Computed values

We ran r2SCAN on RhTa in No. 129 and found that its lowest optical phonon at the zone centre (negative if imaginary) is 117.6 cm⁻¹, its mean linear thermal expansion coefficient at 300 K is 7.128 10⁻⁶/K, its mean Grüneisen parameter at 300 K is 1.916, its heat capacity at constant pressure at 300 K is 49.76 J/(mol K) and its entropy at 298.15 K is 76.80 J/(mol K).

We ran r2SCAN on AlSc in No. 55 and found that its energy above hull is 0.0 meV/atom, its cohesive energy is 4.29 eV/atom, its states at Fermi level is 0.53 per eV per atom, its unenhanced Sommerfeld coefficient is 2.50 mJ/(mol K²) and its density is 3.08 g/cm³.

When CoScZr in No. 8 is calculated with r2SCAN, the energy above hull is 78 meV/atom, the cohesive energy is 4.97 eV/atom, the states at Fermi level is 0.74 per eV per atom, the unenhanced Sommerfeld coefficient is 5.22 mJ/(mol K²) and the density is 5.70 g/cm³.

When FeBP amorphous alloy (atomic ratio Fe:B:P = 65:22:13) is calculated with r2SCAN (remark: a learned potential made the glass), the vibrational entropy at 300 K is 2.81 k_B per atom and the zero-point energy is 52.9 meV/atom.

We ran r2SCAN on IrSc3Si3 in No. 62 and found that its energy above hull is 0.0 meV/atom, its cohesive energy is 5.78 eV/atom, its states at Fermi level is 0.48 per eV per atom, its unenhanced Sommerfeld coefficient is 7.91 mJ/(mol K²), its density is 5.73 g/cm³ and its formation energy with spin-orbit coupling is -1.037 eV/atom.

When Al2MgO4 spinel in No. 227 is calculated with r2SCAN, quasi-harmonic to first order, at constant pressure, with the electrons' part, if any, the heat capacity at constant pressure at 300 K by r2SCAN is 116.2 J/(mol K). Measurements on it find a heat capacity of 120 J/(mol K) (spinel).

When NaZnSiO3(OH) in P212121 is calculated with r2SCAN, the isochoric heat capacity (50 K) is 24.0 J/(mol K), the isochoric heat capacity (100 K) is 60.0 J/(mol K), the isochoric heat capacity (200 K) is 104.0 J/(mol K), the isochoric heat capacity (298 K) is 129.6 J/(mol K), the isochoric heat capacity (600 K) is 167.2 J/(mol K) and the isochoric heat capacity (1000 K) is 183.2 J/(mol K).

When WC-type MoP is calculated with PBEsol+DMFT, the electronic heat capacity coefficient γ is 2.006 mJ/(mol K²). When it is measured, the Sommerfeld coefficient is 2.38 mJ/(mol K²) (from the heat capacity, on a single crystal).

When LuTe2Tl in No. 166 is calculated with PET-OMAD-S (machine-learned potential), the lowest optical phonon at the zone centre (negative if imaginary) is 44.36 cm⁻¹, the mean linear thermal expansion coefficient at 300 K is 14.10 10⁻⁶/K, the thermal expansion coefficient across the c axis at 300 K is 16.22 10⁻⁶/K, the thermal expansion coefficient along the c axis at 300 K is 9.868 10⁻⁶/K, the mean Grüneisen parameter at 300 K is 1.102 and the heat capacity at constant pressure at 300 K is 99.96 J/(mol K).

We ran r2SCAN on Si2SnZr5 in No. 140 and found that its energy above hull is 13 meV/atom, its cohesive energy is 5.93 eV/atom, its states at Fermi level is 0.80 per eV per atom, its unenhanced Sommerfeld coefficient is 15.04 mJ/(mol K²), its density is 6.44 g/cm³ and its formation energy with spin-orbit coupling is -0.797 eV/atom.

When pyrochlore-type La2O7Zr2 is calculated with r2SCAN, quasi-harmonic to first order, at constant pressure, with the electrons' part, if any, the heat capacity at constant pressure at 300 K by r2SCAN is 228 J/(mol K).

When BaInMgPt2 in No. 119 is calculated with r2SCAN, the energy above hull is 27 meV/atom, the cohesive energy is 4.33 eV/atom, the states at Fermi level is 0.46 per eV per atom, the unenhanced Sommerfeld coefficient is 5.40 mJ/(mol K²), the density is 9.45 g/cm³ and the formation energy with spin-orbit coupling is -0.800 eV/atom.

When Sr4Pd5Zn3 in P-6m2 is calculated with r2SCAN, the energy above hull is 58 meV/atom, the cohesive energy is 3.24 eV/atom, the states at Fermi level is 0.43 per eV per atom, the unenhanced Sommerfeld coefficient is 12.1 mJ/(mol K²) and the density is 6.26 g/cm³.

We ran r2SCAN on Au2Si2Y in No. 139 and found that its volume at 300 K is 18.64 Å³/atom, its density at 300 K is 9.60 g/cm³, its static bulk modulus is 125 GPa, its bulk modulus at 0 K is 123 GPa, its bulk modulus at 300 K is 118 GPa and its heat capacity at constant pressure at 300 K is 120.5 J/(mol K).

When In2IrSc8 in No. 71 is calculated with r2SCAN, the energy above hull is 60 meV/atom, the cohesive energy is 4.48 eV/atom, the states at Fermi level is 0.67 per eV per atom, the unenhanced Sommerfeld coefficient is 17.4 mJ/(mol K²), the density is 5.24 g/cm³ and the formation energy with spin-orbit coupling is -0.467 eV/atom.

We ran r2SCAN on MnNbRhRu in No. 216 and found that its energy above hull is 0.0 meV/atom, its cohesive energy is 5.78 eV/atom, its states at Fermi level is 0.20 per eV per atom, its unenhanced Sommerfeld coefficient is 1.88 mJ/(mol K²) and its density is 9.78 g/cm³.